When Si0.81Al0.19O0.8N0.74 glass is calculated with r2SCAN+rVV10 (remark: a learned potential made the glass), the vibrational entropy at 300 K is 1.38 k_B per atom and the zero-point energy is 106 meV/atom. Measurements on NbS2 (P63/mmc) find a Sommerfeld coefficient of 18.39 mJ/(mol K²) (below 10 K, from the heat capacity, on a polycrystal). When 1T-NbS2 is calculated with PBEsol+DMFT, the electronic heat capacity coefficient γ is 5.280 mJ/(mol K²). We ran r²SCAN on Zr9C4O2 (space group P-3c1) and found that its energy above hull is 106 meV/atom, its cohesive energy is 7.11 eV/atom, its states at Fermi level is 0.71 per eV per atom, its unenhanced Sommerfeld coefficient is 25.2 mJ/(mol K²) and its density is 6.61 g/cm³. When Ca3Pd7B2 (space group R-3m) is calculated with r²SCAN, the energy above hull is 22 meV/atom, the cohesive energy is 4.60 eV/atom, the states at Fermi level is 0.19 per eV per atom, the unenhanced Sommerfeld coefficient is 5.4 mJ/(mol K²) and the density is 7.41 g/cm³.